Computed values

1. fct CoPt: DFT (PBEsol) density 16.34 g/cc, mean nearest-neighbour (NN) spacing 2.623 angstrom, a-axis length 2.654 angstrom, c 3.665 angstrom, average distance from Co to its 12 nearest neighbors 2.634 angstrom; vs measured: a = 2.691, c = 3.684 Å (diffraction); CoPt (phase not stated): density 15.7 g/cm³ (X-ray density)
2. thortveitite-type In2Ge2O7 (space group C2/m): DFT (r2SCAN) density 5.64 g/cc, decomposition energy (negative if stable) 12 meV per atom, atomisation energy per atom 4.75 eV atom⁻¹
3. amorphous Pd2CuNiP: DFT (r2SCAN) (remark: a learned potential made the glass) density 9.19 g/cc
4. antiperovskite Sr3NSb, (001) plane strained biaxially by -2%: DFT (r2SCAN) density 4.878 g/cc, mean nearest-neighbour (NN) spacing 2.771 angstrom, shortest bond length from Sb to its first coordination sphere 3.600 angstrom, maximum first-shell Sb–neighbour separation r_max 3.651 angstrom, lattice strain Δd/d_0 of the (001) planes 0.795 %